| formula | symmetry | case | functional | remark | result | experimental value |
|---|---|---|---|---|---|---|
| C8H5F3OS | P21/c | - | r2SCAN+rVV10 | - | EFG Vzz (O) -15.6 ×10²¹ V/m²; (Vxx − Vyy)/Vzz at the O site 0.19; O NQCC (absolute value) 9.63 MHz; highest nuclear quadrupole resonance frequency of oxygen 2.87 MHz; EFG Vzz (S) 18.0 ×10²¹ V/m²; (Vxx − Vyy)/Vzz at the S site 0.89 | - |
| AlCuGaIr | Cmme, #67 | - | r2SCAN | - | bulk modulus K 192 GPa | - |
| YSi3O | P-3m1 | - | r2SCAN | - | E_f -1.40 eV/atom | - |
| GeIr₃La₂ | R3̄m, #166 | - | PET-OMat-S (machine-learned potential) | - | G_VRH 37.20 GPa; VRH Young's modulus 102.9 GPa; stiffness matrix element C11 235.2 GPa; stiffness matrix element C12 85.90 GPa; stiffness matrix element C13 108.1 GPa; stiffness matrix element C33 241.4 GPa | - |
| LaNiO₃ | Imma, #74 | -3% (001) biaxial strain | PET-OMat-S (machine-learned potential) | - | volume per atom 11.3 Å^3/atom | unstrained LaNiO3 (R-3c): volume = 11.25 Å³/atom (diffraction) |
| silver tetracyanoborate (AgBC₄N₄) | P4̄3m, #215 | -1.6% (001) biaxial strain | GAM | - | computed band-gap energy 4.62 eV | - |
| CuMgYZn | F4̄3m, #216 | - | optB88-vdW | - | density of states within about 0.2 eV of the Fermi energy 0.535 states/eV per atom; average Fermi velocity 5.241 10⁵ m/s | - |
| Ca2MnTeO6 | Fm-3m | - | r2SCAN | not the ground state | maximum spin magnetic moment on a single atom 4.228 μB | - |
| K2Ge(IO3)6 | R-3 | As on Ge's site | r2SCAN with HSE06 band edges | - | (−1/+1) level relative to the valence band maximum 2.98 eV; (−1/+1) level's depth below the conduction band minimum 1.55 eV | - |
| CuLaO₃ | R3̄c, #167 | uniaxially strained by +1.2% along [0001] | r2SCAN | - | density of states within about 0.2 eV of the Fermi energy 0.258 states/eV per atom; total energy per atom referenced to zero strain 1.092 meV/atom; σ (uniaxial, tension positive) 2.549 GPa | - |
| 2H-MoSe2 | P63/mmc | - | GW (G₀W₀@r2SCAN) | - | computed band-gap energy 1.35 eV | band gap = 1.1 eV (indirect) |
| ordered Mg₀.₅Zn₀.₅Te | P3m1, #156 | - | PBEsol | - | volume per atom 30.6 Å^3/atom | - |
| BiCa₂F | P2₁/c, #14 | Hᵢ, defect formation energy minimized over growth conditions | r2SCAN+rVV10 with HSE06 band edges | - | defect formation energy at mid-gap 0.98 eV | - |
| AgBa₂Pt₄Sb₃ | P4̄m2, #115 | 121Sb Mössbauer spectrum | r2SCAN | - | average isomer shift relative to InSb 1.14 mm/s | - |
| Ti₂AlC(0001) on top of WSe₂(0001) | - | - | r2SCAN+rVV10 with HSE06 band edges | this method failed a lab check: a barrier's change between two metals on one substrate | barrier height ΦBn 0.58 eV; barrier height ΦBp 0.84 eV | - |
| Ba3SrLa4V8O24 | P4/mmm | - | r2SCAN | - | net magnetization 0.00 μ_B/atom | - |